ZrAl (No. 123) | anisotropic Eliashberg theory in PBEsol | superconducting temperature by anisotropic Eliashberg theory 2.1 K
K<sub>6</sub>HgSe<sub>4</sub> (No. 186) | r2SCAN+rVV10 | density 3.45 g/cm³ | energy above competing phases -38 meV/atom | cohesive energy 2.75 eV/atom; vs lab value: density 3.4 g/cm³ (hexagonal, directly measured density)
Ti2Ga (I4/mcm) | r²SCAN | volume 16.6 Å³/atom; vs lab value: Ti2Ga (P63/mmc): volume 16.15 Å³/atom (diffraction)
NaCd<sub>2</sub>F<sub>5</sub> (No. 15) | r²SCAN | volume 14.2 Å³/atom